Calculated properties

MgPb2S3 (P-3m1) / DFT-PBEsol / lowest optical phonon at the zone centre (negative if imaginary) 49.58 cm⁻¹ / mean linear thermal expansion coefficient at 300 K 17.56 10⁻⁶/K / thermal expansion coefficient across the c axis at 300 K 15.08 10⁻⁶/K / thermal expansion coefficient along the c axis at 300 K 22.51 10⁻⁶/K / mean Grüneisen parameter at 300 K 1.990 / heat capacity at constant pressure at 300 K 147.30 J/(mol K)
Heusler InPd2Y / DFT-PBEsol / lowest optical phonon at the zone centre (negative if imaginary) 81.02 cm⁻¹ / mean linear thermal expansion coefficient at 300 K 15.31 10⁻⁶/K / mean Grüneisen parameter at 300 K 2.503 / heat capacity at constant pressure at 300 K 102.04 J/(mol K) / entropy at 298.15 K 174.96 J/(mol K)
SnHgCu2Te4 (I-42m), element: Cu / r2SCAN, harmonic / ratio of the lowest phonon gap's upper edge to its lower (1 if there is no gap) by r2SCAN 1 / zero-point energy by r2SCAN 20.1 meV per atom / vibrational entropy at 298 K by r2SCAN 362.4 J/(mol K) / mean frequency of Cu's vibrations by r2SCAN 119 cm⁻¹ / mean force constant of Cu by r2SCAN 61 N/m / root-mean-square displacement of Cu along one axis at 0 K by r2SCAN 0.0536 Å
CuYTl2Te3 (R3m), element: Cu / PET-OMAD, harmonic (on a structure that the potential relaxed and DFT didn't) / ratio of the lowest phonon gap's upper edge to its lower (1 if there is no gap) by a learned potential 1 / zero-point energy by a learned potential 16.2 meV per atom / vibrational entropy at 298 K by a learned potential 359.8 J/(mol K) / harmonic heat capacity at 298 K by a learned potential 171.5 J/(mol K) / mean frequency of Cu's vibrations by a learned potential 117 cm⁻¹ / root-mean-square displacement of Cu along one axis at 298 K by a learned potential 0.171 Å
silver iodate (AgIO3) (P2_12_12_1) / PBEsol, quasi-harmonic to first order, at constant pressure, with the electrons' part, if any / heat capacity at constant pressure at 300 K by PBEsol 107.0 J/(mol K); vs measured: AgIO3 (Pca21): heat capacity = 102.9 J/(mol K) (298.15 K, evaluated compilation)
Hg3RhTm4 (P4/mmm) / PBEsol, quasi-harmonic to first order, at constant pressure, with the electrons' part, if any / heat capacity at constant pressure at 300 K by PBEsol 206.4 J/(mol K)
gadolinium oxyhydroxide (GdO(OH)) (Pnma) / PET-OMat, harmonic (on a structure that the potential relaxed and DFT didn't) / ratio of the lowest phonon gap's upper edge to its lower (1 if there is no gap) by a learned potential 1.5 / zero-point energy by a learned potential 114.2 meV per atom / vibrational entropy at 298 K by a learned potential 82.0 J/(mol K) / harmonic heat capacity at 298 K by a learned potential 69.6 J/(mol K)
orthorhombic barium bromide (BaBr2) / DFT-PBEsol / lowest optical phonon at the zone centre (negative if imaginary) 27.76 cm⁻¹ / mean linear thermal expansion coefficient at 300 K 27.72 10⁻⁶/K / mean Grüneisen parameter at 300 K 1.883 / heat capacity at constant pressure at 300 K 77.10 J/(mol K) / entropy at 298.15 K 148.89 J/(mol K); vs measured: heat capacity = 74 J/(mol K) (298 K), standard entropy = 146 J/(mol K) (298 K)
TaO2I (Cmcm) / PBEsol, harmonic / ratio of the lowest phonon gap's upper edge to its lower (1 if there is no gap) by PBEsol 1.19 / zero-point energy by PBEsol 53.4 meV per atom / vibrational entropy at 298 K by PBEsol 111.2 J/(mol K)
fluorite cadmium fluoride (CdF2), external pressure of 5 GPa / DFT-PBEsol / lowest optical phonon at the zone centre (negative if imaginary) 251.1 cm⁻¹ / mean linear thermal expansion coefficient at 300 K 13.40 10⁻⁶/K / mean Grüneisen parameter at 300 K 1.852 / heat capacity at constant pressure at 300 K 67.50 J/(mol K) / entropy at 298.15 K 77.94 J/(mol K); vs measured: CdF2 (Fm-3m) at ambient pressure: Grüneisen parameter = 2.45, heat capacity = 66.9 J/(mol K) (298.15 K), standard entropy = 77.4 J/(mol K) (single crystal, 298 K); CdF2 (fluorite, Fm-3m) at ambient pressure: linear thermal expansion coefficient = 19 10⁻⁶/K
RbO3I (R3m) / DFT-PBEsol / mean linear thermal expansion coefficient at 300 K 39.27 10⁻⁶/K / mean Grüneisen parameter at 300 K 1.658 / heat capacity at constant pressure at 300 K 110.20 J/(mol K) / entropy at 298.15 K 157.35 J/(mol K)
Zn2Cd5Tm2 (C2/m) / a learned potential, quasi-harmonic to first order, at constant pressure, on a structure that the potential relaxed and DFT didn't / heat capacity at constant pressure at 300 K by a learned potential 227.7 J/(mol K)
CuLi2Sb (P6_3/mmc) / DFT-PBEsol / lowest optical phonon at the zone centre (negative if imaginary) 18.92 cm⁻¹ / mean linear thermal expansion coefficient at 300 K 16.37 10⁻⁶/K / mean Grüneisen parameter at 300 K 1.005 / heat capacity at constant pressure at 300 K 92.24 J/(mol K) / entropy at 298.15 K 125.64 J/(mol K)
GaPtLi2 (F-43m) / PET-OMAD-S (machine-learned potential) / lowest optical phonon at the zone centre (negative if imaginary) 153.6 cm⁻¹ / mean linear thermal expansion coefficient at 300 K 16.64 10⁻⁶/K / mean Grüneisen parameter at 300 K 1.609 / heat capacity at constant pressure at 300 K 89.36 J/(mol K) / entropy at 298.15 K 114.24 J/(mol K)
ordered Sn0.875Si0.125 (P-43m) / PET-OMAD-S (machine-learned potential) / heat capacity at constant pressure at 300 K 23.89 J/(mol K) / entropy at 298.15 K 42.62 J/(mol K)
chalcopyrite BeGeAs2, temperature: 300 / self-consistent phonons (a learned potential corrected by r2SCAN, on DFT's structure as the potential relaxed it when warm) / vibrational free energy at 300 K by SCPH in a potential corrected to r2SCAN 9.9 meV per atom / vibrational entropy at 300 K by SCPH in a potential corrected to r2SCAN 103.6 J/(mol K) / temperature from which it is stable by SCPH in a potential corrected to r2SCAN 0.0 K / anharmonicity σ, without zero-point motion, at 300 K by SCPH in a potential corrected to r2SCAN 0.16
Tl3CuSn2S6 (P63) / a learned potential, harmonic, at constant volume, on a structure that the potential relaxed and DFT didn't / harmonic heat capacity at 298 K by a learned potential 281 J/(mol K)
HoIn9 (Cmmm) / a learned potential, quasi-harmonic to first order, at constant pressure, on a structure that the potential relaxed and DFT didn't / heat capacity at constant pressure at 300 K by a learned potential 260 J/(mol K)
AcNaPo2 (R-3m), element: Na / PBEsol, harmonic / ratio of the lowest phonon gap's upper edge to its lower (1 if there is no gap) by PBEsol 1 / zero-point energy by PBEsol 14.5 meV per atom / vibrational entropy at 298 K by PBEsol 209.2 J/(mol K) / mean frequency of Na's vibrations by PBEsol 114 cm⁻¹ / mean force constant of Na by PBEsol 18 N/m / root-mean-square displacement of Na along one axis at 0 K by PBEsol 0.0829 Å
NiZnF6 (P312) / PBEsol, harmonic / ratio of the lowest phonon gap's upper edge to its lower (1 if there is no gap) by PBEsol 1.27 / zero-point energy by PBEsol 58.3 meV per atom / vibrational entropy at 298 K by PBEsol 171.2 J/(mol K) / harmonic heat capacity at 298 K by PBEsol 161.6 J/(mol K)
Al2PN (R3m) / DFT-PBEsol / lowest optical phonon at the zone centre (negative if imaginary) 148.2 cm⁻¹ / mean linear thermal expansion coefficient at 300 K 5.078 10⁻⁶/K / thermal expansion coefficient across the c axis at 300 K 6.658 10⁻⁶/K / mean Grüneisen parameter at 300 K 0.805 / heat capacity at constant pressure at 300 K 76.16 J/(mol K) / entropy at 298.15 K 67.28 J/(mol K)
alpha-aluminum hydride (AlH3), external pressure of 4.5 GPa / DFT-PBEsol / entropy at 298.15 K 29.296 J/(mol K); vs measured: AlH3 (R-3c) at ambient pressure: standard entropy = 30 J/(mol K) (single crystal, 298 K)
RbAc2CuTeSe3 (Cmcm), element: Cu / PBEsol, harmonic / ratio of the lowest phonon gap's upper edge to its lower (1 if there is no gap) by PBEsol 1 / zero-point energy by PBEsol 18.2 meV per atom / vibrational entropy at 298 K by PBEsol 376.8 J/(mol K) / mean frequency of Cu's vibrations by PBEsol 90 cm⁻¹ / mean force constant of Cu by PBEsol 37 N/m / root-mean-square displacement of Cu along one axis at 0 K by PBEsol 0.060 Å
Co4LiSe4 (Pmm2), double counting: fixed, kelvin: 600 / PBEsol+DMFT at 600 K with a fixed double counting / magnetic ions' share of the states at the poorer edge of the gap by DMFT, taken as 0 if there is no gap or a wide band sets it 0.0 % / electronic heat capacity coefficient by DMFT 81.9 mJ/(mol K²)